Computed values

C21H15NO8 [P1]; r2SCAN + SOC; valence spin splitting 0.00 meV; conduction spin splitting 0.00 meV
In2BP3O12 [P63/m]; PBEsol; volume 12.7 Å³ per atom; vs measured: volume 12.42 Å³/atom (293 K, diffraction)